At the r2SCAN+rVV10 level, Ba₃La₅Ga₁₂ (space group R3̄m) shows a heat of formation of -0.7 eV atom⁻¹. According to GW (G0W0@r2SCAN), La2MoO6 (space group I41/acd) has a theoretical energy band gap of 4.8 eV. In the lab, it shows an optical gap of 3.65 eV (at an unstated temperature, by reflection spectroscopy, on a powder). At the PET-OMat-S (machine-learned potential) level, BaFeS₂O₈ (space group P3̄m1) shows a volume per atom of 15 Å3/atom. At the r2SCAN+rVV10 level, NaZn₂GaSe₄ (space group I4̄2m) shows an occupation n_3d per Zn atom of 10, an occupied Zn 3d band centre relative to the VBM of -6.26 eV, an occupation n_4s per Ga atom of 1.0, an occupied Ga 4s band centre relative to the VBM of -7.21 eV, an occupation n_4p per Ga atom of 1.7 and an occupation n_4p per Se atom of 4.9. According to DFT (r2SCAN), Sr2GaAl3 (space group Pmm2) has a D(E_F) of 0.45 per eV per atom. According to r2SCAN+rVV10, FrPbAs (space group R3m) has an energy above the convex hull of 0.0 meV atom⁻¹, a mass density of 7.34 g/cm^3 and a formation energy with SOC of -0.426 eV atom⁻¹. At the r2SCAN+U level, YU₂O₆ (space group Imm2) shows a nearest-neighbour U–O distance of 2.21 Å and a nearest-neighbour Y–O distance of 2.32 Å. At the DFT (LDA) level, Ti₂AuH₂ (space group I4/mmm) shows an electronic DOS in a window of about ±0.2 eV centered on the Fermi energy of 0.784 states/eV per atom. According to r2SCAN+SOC, NdAuGe (space group P6₃mc) (remark: The undoped crystal's own electrons and holes change the coefficient by 10 μV/K or more up to 10²⁰ per cm³ at 300 K, up to 10²¹ at 600 K and up to 10²¹ at 900 K, and the second set's often at heavier doping and lower temperature too. Those values, of which some even have their sign reversed, hang on the overlap, and on giving electrons and holes the same relaxation time. r2SCAN can close a real gap) has an intrinsic σ/τ along the a axis at 300 K of 110 ×10¹⁸ per Ω m s, an intrinsic σ/τ along the a axis at 600 K of 110 ×10¹⁸ per Ω m s, an intrinsic σ/τ along the a axis at 900 K of 110 ×10¹⁸ per Ω m s, an intrinsic c-axis conductivity per unit relaxation time (σ_c/τ) at T = 300 K of 39 ×10¹⁸ per Ω m s, an intrinsic c-axis conductivity per unit relaxation time (σ_c/τ) at T = 600 K of 43 ×10¹⁸ per Ω m s and an intrinsic c-axis conductivity per unit relaxation time (σ_c/τ) at T = 900 K of 47 ×10¹⁸ per Ω m s. At the r2SCAN+rVV10 with HSE06 band edges level, Fm-3m RbCl(110) on P2/c InTaO4(110), fit 2 shows a valence-band offset (RbCl minus InTaO₄) of 0.0427 eV and a conduction-band offset (RbCl minus InTaO₄) of 0.976 eV. At the r2SCAN+rVV10 level, K₃Bi₅Cu₂S₁₀ (space group Pnnm) shows a bulk modulus B of 39 GPa. According to r2SCAN+U, LiMn₂Fe₂(PO₄)₄ (space group Pm) has a ⟨q_Bader⟩(Li) of 0.91 e, a ⟨q_Bader⟩(Mn) of 1.77 e, a ⟨q_Bader⟩(Fe) of 2.02 e, a ⟨q_Bader⟩(P) of 3.87 e and a ⟨q_Bader⟩(O) of -1.50 e. According to r2SCAN+U, Cu2NiO4 (space group I41/a) has a bulk-to-shear modulus ratio of 2.39, a longitudinal sound velocity of 6.12 km/s, a transverse speed of sound of 3.17 km/s, a mean sound speed of 3.55 km/s, a Debye temperature θ_D of 497 K and a κ_min of 1.5 W/(m·K). At the DFT-PBEsol level, AlAsO₄ (space group I4₁md) (compare: structure) shows a V_0 (PBEsol) of 9.06 Å3/atom and a PBEsol formation energy of -2.041 eV atom⁻¹. As measured, AlAsO4 (P3121) has a volume of 13.68 Å³/atom (diffraction) and a formation enthalpy of -1431.1 kJ/mol (298.15 K). At the DFT (r2SCAN) level, Rb4RuO4 (space group C2/m) shows a mass density of 4.404 g/cm^3, a mean nearest-neighbour (NN) spacing of 2.296 Å, a unit-cell edge length a of 9.673 Å, a b-axis lattice constant of 6.481 Å, a unit cell dimension c of 6.359 Å and a β (conventional cell) of 106.5 deg. According to DFT (r2SCAN), CuZn₂AlSe₄(1 1 0) surface (space group I4̄2m) (Zn₂Se₂ termination above CuAlSe₂, from the bulk band edges) has a surface electron affinity (EA) of 4.0 eV. According to r2SCAN+rVV10, AgHg2AlTe4 (space group I-42m) has an Ag-projected mean phonon frequency of 78 cm⁻¹, a Hg-projected mean phonon frequency of 59 cm⁻¹, an Al-projected mean phonon frequency of 275 cm⁻¹ and a Te-projected mean phonon frequency of 109 cm⁻¹. At the DFT (r2SCAN) level, Y₂Ag₂In₃ (space group C2/m) shows an electronic DOS in a window of about ±0.2 eV centered on the Fermi energy of 0.407 states/eV per atom. According to r2SCAN+DMFT at 600 K, NaCu₂ScF₈ (space group I422) (double counting: following, bands: r2scan, kelvin: 600) has a smaller of the magnetic-ion shares of the valence and conduction band edge states in DMFT, taken as 0 when no gap exists or a wide band sets it of 74 %. According to DFT (r2SCAN), W₃B₂ (space group P4/mbm) has an occupation n_5d per W atom of 4.9, an occupied W 5d band centre relative to E_F of -4.16 eV, an occupation n_2p per B atom of 2.6 and an occupied B 2p band centre relative to E_F of -5.38 eV. At the hybrid DFT (HSE06) level, Tl4PbSe3 (space group I4/mcm) (remark: without spin-orbit coupling) shows a theoretical energy band gap of 0.1 eV. In experiments on Tl4PbSe3 (tetragonal, P4/ncc), the band gap is 0.34 eV (single crystal, ellipsometry / UV-vis diffuse reflectance). According to r2SCAN+rVV10, CaY₄Sb₅ (space group Immm) has a R at λ = 450 nm of 32 %, a R at λ = 550 nm of 31 %, a R at λ = 633 nm of 33 % and a R at λ = 650 nm of 34 %. According to a dielectric-dependent hybrid+SOC, the LaScₓY₁₋ₓO₃ (x = 0.75)–CaZrO₃ heterointerface, pseudomorphic on SrZr₀.₂₅Sn₀.₇₅O₃(001) has a valence-band offset (LaSc₀.₇₅Y₀.₂₅O₃ minus CaZrO₃) of 0.439 eV, a theoretical E_g(LaSc₀.₇₅Y₀.₂₅O₃) of 6.306 eV and a theoretical E_g(CaZrO₃) of 6.067 eV. At the hybrid DFT (HSE06) level, K₂MgSnO₄ (space group Pc) shows a theoretical lowest direct bandgap of 4.36 eV, a theoretical fundamental gap including spin–orbit effects of 4.36 eV, a mass density of 3.37 g/cm^3 and an energy relative to the most stable decomposition products of 30 meV atom⁻¹.